According to HSE06+D3, Tl3LuO4 (space group P3m1) has a magnetic moment of 0.00 Bohr magnetons per atom.
At the r2SCAN+rVV10 level, Na2LiGa3I12 (space group P212121) shows a calculated energy band gap of 2.82 eV.
At the DFT-HSE06 level, LiInHfO4 (space group Imma) shows a calculated minimum direct band gap of 4.75 eV.
According to PET-OMAD-S (machine-learned potential), MgZnAl4O8 (space group F-43m) has a v_t (polycrystal) of 5.044 km/s and a θ_D from the mean sound velocity of 788.9 K.
According to DFT-r2SCAN, KFeW2O8 (space group P-3m1) has a max. atomic spin moment m_s of 4.200 μ_B.
According to PET-OMAD-S (machine-learned potential), ZrCu2In (space group Fm-3m) has a bulk elastic modulus of 120 GPa.
At the DFT-r2SCAN level, K2Na3LiSb2 (space group R3m) shows a magnetic moment of 0.00 Bohr magnetons per atom.
According to rev-vdW-DF2, B1 ZrC ((001) biaxial strain, ε = +1.5%) has a mean atomic volume of 13.2 Å³/atom. When unstrained ZrC (Fm-3m) is measured, the volume is 12.98 Å³/atom (298 K, diffraction).
At the DFT-PBEsol level, Hf3InC (space group Pm-3m) shows a volumetric mass density of 12.33 g/cc and a density of states at the Fermi energy of 0.44 per eV per atom.
At the PBE+D3(BJ) level, a sheet of HfSnSe4 (space group C2/m) (2 layers) shows a cleaving energy of 0.40 J m⁻².
According to DFT-r2SCAN, B2 PdCu has a calculated energy band gap of 0.00 eV. As measured, it has a band gap of 0 eV (metallic, no gap).
According to AMSET in r2SCAN with spin-orbit coupling, ThOS (space group P4/nmm) (temperature: 300, carriers: holes, doping: 19) has a p-type Seebeck coefficient S (10¹⁹ cm⁻³, 300 K, AMSET) of 268 μV K⁻¹.